Computed values

r2SCAN+U with independent particles and HSE06's gap, at long wavelengths gives tetragonal TiNbO4 (I41md) (gap: HSE06, wavelength: 589, thickness: 500) a long-wave refractive index by independent particles of 2.46 and a long-wave birefringence by independent particles of 0.316. HSE06 hybrid DFT gives cubic Pb2TaF9 (P213) a computed least direct gap of 5.28 eV. DFT (PBEsol) gives cattierite (cobalt disulfide) a magnetic moment of 0.30 μB/atom. When it is measured, the net moment is 0.31 μB/atom (from the magnetisation, on a single crystal). r2SCAN+rVV10 with HSE06 band edges predicts that P4/nmm BaHCl(101) on P-4m2 Ga2AsP(100) [zincblende (110)] has a valence offset (film less substrate) of -2.78 eV and a conduction offset (film less substrate) of -0.11 eV. PBE0 gives substitutional S on the O site complexed with an O self-interstitial in α-quartz silica (P3221) (remark: S_O–O_i(+2) has rearranged away from the named sites; the host may rearrange around S_O–O_i(+2)) a transition level above valence band (+2/+1) of 1.28 eV. r2SCAN shifted to the HSE06 gap + SOC gives LaHPo (P-6m2) a refractive index at long wavelengths of 3.05, an electronic permittivity of 9.33, a refractive index at 589 nm of 3.74, a birefringence at long wavelengths of 0.196, a birefringence at 589 nm of 0.201 and an onset of direct absorption at 1 per μm of 2.06 eV. r2SCAN meta-GGA predicts that triclinic NaEu(SeO4)2 (P-1) has a formation energy of -1.52 eV/atom. r2SCAN+rVV10 predicts that Tl5UTe5 (P-1) has a mean Bader charge (Tl) of 0.43 e, a mean Bader charge (U) of 1.72 e and a mean Bader charge (Te) of -0.77 e. r2SCAN meta-GGA gives monoclinic CoZn13 (C2/m) (remark: metallic, and in good metals electrons carry most of the heat) a bulk over shear modulus of 2.22, a longitudinal sound speed of 4.60 km/s, a transverse sound speed of 2.44 km/s, a mean sound speed of 2.73 km/s, a Debye temperature of 338 K and a minimum lattice thermal conductivity of 0.92 W/(m K). r2SCAN meta-GGA predicts that κ-Hf9Mo4P has a mean Bader basin volume (Hf) of 18.3 Å³, a mean Bader basin volume (Mo) of 22.0 Å³ and a mean Bader basin volume (P) of 23.4 Å³. r2SCAN meta-GGA predicts that orthorhombic ordered Mg0.75Zn0.25O (Pmmm) (at 600 K) has a cubic forces at classical thermal displacements percent of harmonic of 19, a four phonon percent of heat carrying phonons scattering of 16 and a tunnelling percent of conductivity of 10. r2SCAN meta-GGA predicts that orthorhombic Tl2SnO3 (Pnma) has a mean on site force constant (Tl) of 60 N/m, a mean on site force constant (Sn) of 364 N/m and a mean on site force constant (O) of 155 N/m. r2SCAN meta-GGA gives orthorhombic CaYZn4 (Immm) a resistivity times mean free path along worst axis of 18.2 ×10⁻¹⁶ Ω m². r2SCAN meta-GGA predicts that orthorhombic TiAgAl (Imma) has a unscreened plasma energy of free electrons of 3.81 eV, a least unscreened plasma energy over polarisations of 3.65 eV, a lowest plasmon of 13.56 eV, a plasmonic quality −ε1/ε2 at 633 nm of 0.24, a sunlight absorbed by an opaque piece of 43 % and a daylight through a 10 nm film of 31 %. HSE06 hybrid DFT predicts that monoclinic MgZr4Te8 (C2/m) has a computed band gap of 0.00 eV. r2SCAN+rVV10 and r2SCAN gives BaAu2GeSe3S (P1) (remark: signs depend on the cell's orientation) a piezoelectric stress coefficient (e31) of -0.05 C/m², a piezoelectric stress coefficient (e32) of 0.03 C/m², a piezoelectric stress coefficient (e33) of 0.07 C/m², a piezoelectric stress coefficient (e34) of 0.02 C/m², a piezoelectric stress coefficient (e35) of -0.09 C/m² and a piezoelectric stress coefficient (e36) of 0.09 C/m². PET-OMat-S (machine-learned potential) gives tetragonal HfTa2N (P4/nmm) (at 4 GPa) (remark: without LO-TO splitting) a highest zone-center phonon of 560 cm-1. HSE06 + SOC predicts that electrons in BPS4 (I222) has a Seebeck coefficient at 900 K (doping 1e+18 per cm³) of -694 μV/K, a Seebeck coefficient at 900 K (doping 1e+19 per cm³) of -496 μV/K, a Seebeck coefficient at 900 K (doping 1e+20 per cm³) of -300 μV/K and a Seebeck coefficient at 900 K (doping 1e+21 per cm³) of -127 μV/K. r2SCAN+rVV10 gives monoclinic iridium ditelluride (C2) a plasma frequency of 2.97 eV, a rms Fermi velocity of 5.77 ×10⁵ m/s, a resistivity times mean free path of 34.0 ×10⁻¹⁶ Ω m², a lowest plasma frequency of 1.25 eV, a highest plasma frequency of 4.10 eV and a resistivity times mean free path along best axis of 18.4 ×10⁻¹⁶ Ω m². As measured, IrTe2 (P-3m1) has a plasma energy of 4.84 eV (roughly, in the basal plane, at 300 K, by optical reflectance, on a single crystal). r2SCAN meta-GGA gives CaNi2Ga5 (Immm) an interband ε2 (0.5 eV) of 42, an interband ε2 (0.75 eV) of 40, an interband ε2 (1 eV) of 46, an interband ε2 (1.25 eV) of 35, an interband ε2 (1.5 eV) of 30 and an interband ε2 (2 eV) of 20. PET-OMat-S (machine-learned potential) predicts that Y4Ag2InGa (R-3m) has a shear modulus (Hill average) of 27.85 GPa, a Young's modulus (Hill average) of 72.71 GPa, an elastic constant C11 of 102.7 GPa, an elastic constant C12 of 47.79 GPa, an elastic constant C13 of 36.23 GPa and an elastic constant C33 of 114.4 GPa. r2SCAN meta-GGA predicts that monoclinic KCu2F5 (C2/c) has a formation energy of -2.15 eV/atom. DFT (PBEsol) gives tetragonal Cs3RbNa4Se2Te2 (I4mm) a formation energy of -1.05 eV/atom. r2SCAN meta-GGA gives the (332) surface of Hf4AlP (P4/mcc) a work function of 4.07 eV. r2SCAN meta-GGA gives orthorhombic Ti6Fe5Cu (Immm) a states at the Fermi level of 0.75 per eV per atom. r2SCAN+rVV10 gives the tetragonal MgCdSn2As4(001) surface (I-4) (half a layer of As termination above CdSn, from the bulk band edges) a surface ionization energy of 5.23 eV. r2SCAN meta-GGA predicts that Ca2RuO4 (Pbca) has a mean spins with what they induce (Ru) of 2 μB. r2SCAN+rVV10 with HSE06 band edges gives the Se vacancy in hexagonal tungsten sulfoselenide (P-6m2) (in the growth that favours it most) a formation energy with Fermi level at valence band top (charge 0) of 1.84 eV, a formation energy with Fermi level at valence band top (charge -1) of 3.29 eV and a formation energy with Fermi level at valence band top (charge -2) of 5.07 eV. r2SCAN shifted to the HSE06 gap gives hexagonal CsLaO2 (P63/mmc) an onset of direct absorption at 1 per μm of 4.55 eV, a computed onset above band gap of 0.29 eV, an onset of direct absorption at 10 per μm of 5.39 eV, a direct absorption at 589 nm of 0.00 per μm and an efficiency of an ideal solar cell 0.5 μm thick by direct absorption of 0.0 %. SCAN predicts that tetragonal K2Ca2SbBi (P4mm) has a formation energy of -0.85 eV/atom. r2SCAN meta-GGA predicts that HfIr3 on 3C-SiC(110) has an interface energy of 1.62 J/m². HSE06 hybrid DFT gives AgPSe2 (P212121) an electronic permittivity of 6.99, a refractive index of 2.64, a birefringence of 0.369, a reflectance below the gap of 0.204 and an electronic polarisability of 16.2 Å³ per formula unit.